Zn<sub>6</sub>Ta<sub>3</sub>VO<sub>16</sub> (Cm)
functional: DFT (PBEsol)
compression modulus: 115 GPa

Ge<sub>2</sub>SiAs<sub>3</sub> (C2/m)
functional: r²SCAN+rVV10
compression modulus: 33 GPa

Sr<sub>2</sub>Pd<sub>3</sub>O<sub>8</sub> (R-3m), temperature: 600 K
functional: r2SCAN meta-GGA
size of cubic forces relative to harmonic forces in per cent for classical thermal motion: 19
Γ<sub>4ph</sub> as a percentage of Γ<sub>total</sub> for heat-carrying phonons: 6
percentage contribution of tunneling to thermal conductivity: 5

TaCo2Al (Fm-3m), -0.5% biaxial strain in the (001) plane
functional: MVS
net magnetization: 0.5 Bohr magnetons per atom
observed: unstrained TaCo2Al (Fm-3m): saturation moment per atom 0.375 μB